{"formula": "TiNbIn", "sg": "P63/mmc", "xc": "isotropic Eliashberg theory in PBEsol", "superconducting critical temperature Tc from the isotropic Eliashberg equations [K]": 0.0}
{"formula": "6H-silicon carbide", "xc": "PBEsol", "volume per atom [Å³ per atom]": 10.4, "measured": "volume 10.36 Å³/atom (6-layer polytype, diffraction)"}
{"formula": "GeHfO4", "sg": "P2_1/c", "xc": "PBE", "volume per atom [Å³ per atom]": 11.2, "measured": "GeHfO4 (I41/a): volume 10.34 Å³/atom (diffraction)"}
{"formula": "Be4Pd3Co", "sg": "P4/mmm", "xc": "r²SCAN", "calculated density [g/cm^3]": 8.25, "ΔE vs. competing phases [meV atom⁻¹]": -5, "cohesion energy [eV/atom]": 4.53, "N(EF) [per eV per atom]": 0.14}
{"formula": "zinc-blende ZnSe", "sg": "F-43m", "xc": "GW (G0W0 from PBEsol)", "calculated E_gap [eV]": 2.33, "measured": "band gap 2.67 eV (300 K, direct)"}
{"formula": "ZrNiSe2", "sg": "P3m1", "xc": "r²SCAN", "calculated density [g/cm^3]": 6.54, "ΔE vs. competing phases [meV atom⁻¹]": 76, "cohesion energy [eV/atom]": 4.96, "N(EF) [per eV per atom]": 0.03}
{"formula": "Mn2Na7Cl8F3", "sg": "Pmm2", "xc": "r²SCAN+U", "calculated density [g/cm^3]": 2.41, "ΔE vs. competing phases [meV atom⁻¹]": 38}
{"formula": "FeNa2O3", "sg": "C2/m", "xc": "r²SCAN+U", "maximum magnetic moment on an individual atom [μB]": 3.28, "magnetisation μ0M [T]": 0.00, "E(lowest non-FM order) − E(FM) [meV per magnetic atom]": -64.3}
{"formula": "CuSeS", "sg": "Pmn2_1", "xc": "r²SCAN", "calculated density [g/cm^3]": 5.39, "ΔE vs. competing phases [meV atom⁻¹]": 45, "cohesion energy [eV/atom]": 3.27, "N(EF) [per eV per atom]": 0.45}
{"formula": "Ti6K2O12S", "sg": "C2/m", "xc": "r²SCAN+rVV10", "volume per atom [Å³ per atom]": 15.0}
{"formula": "WLiH4", "sg": "I4_1/amd", "case": "element: H", "xc": "PET-MAD, harmonic, on a structure that the potential relaxed and DFT didn't", "√⟨u²⟩ per Cartesian direction for H at T = 298 K (machine-learned force field) [Å]": 0.130}
{"formula": "SnSr3Se2S2", "sg": "Fmm2", "xc": "r²SCAN, without spin-orbit coupling", "electron effective mass [mₑ]": 0.27}
{"formula": "Sn2Ni2NbSc", "sg": "R3m", "xc": "r²SCAN", "bulk modulus K [GPa]": 129}
{"formula": "AuFeKAs2", "sg": "I-4m2", "xc": "PBE", "calculated density [g/cm^3]": 6.33, "ΔE vs. competing phases [meV atom⁻¹]": 192, "cohesion energy [eV/atom]": 3.14, "N(EF) [per eV per atom]": 0.55}
{"formula": "cubic boron nitride", "case": "+2% biaxial strain in the (001) plane", "xc": "RPBE", "electron effective mass [mₑ]": 0.40}
{"formula": "V2LaSrO6", "sg": "P1", "xc": "r²SCAN+U", "maximum magnetic moment on an individual atom [μB]": 1.34, "magnetisation μ0M [T]": 0.00, "E(lowest non-FM order) − E(FM) [meV per magnetic atom]": -5.8}
{"formula": "MnK2Cl5", "sg": "P4/mmm", "xc": "r²SCAN+U", "formation enthalpy [eV/atom]": -1.77}
{"formula": "Sn2VTi3", "sg": "P-6m2", "case": "double counting: fixed, kelvin: 600", "xc": "PBEsol+DMFT at 600 K with a fixed double counting", "magnetic-ion character at the poorer band edge in DMFT, set to 0 if gapless or if a wide band determines the gap [%]": 0.0}
{"formula": "cesium chlorochromate (CsCrO3Cl)", "sg": "R3m", "case": "no spin", "xc": "r²SCAN+U", "formation enthalpy [eV/atom]": -1.75}
{"formula": "calcium peroxide (CaO2)", "sg": "C2/c", "case": "start: r²SCAN", "xc": "G0W0 from r²SCAN", "minimum direct gap from r²SCAN-based G₀W₀ [eV]": 7.05, "ΔEg (direct minus fundamental, G0W0 from r²SCAN) [eV]": 0.68}
{"formula": "CuLi6Si2", "sg": "P3m1", "xc": "r²SCAN", "total magnetic moment per atom [Bohr magnetons per atom]": 0.00}
{"formula": "Ga2InLuO6", "sg": "P-3m1", "xc": "PBEsol", "static εr": 15.7}
{"formula": "cubic perovskite thallium manganese chloride", "xc": "r²SCAN", "modulus of rigidity (G) [GPa]": 19, "E [GPa]": 50}
{"formula": "ZnSr2N2", "sg": "I4/mmm", "xc": "r²SCAN+rVV10", "total magnetic moment per atom [Bohr magnetons per atom]": 0.00}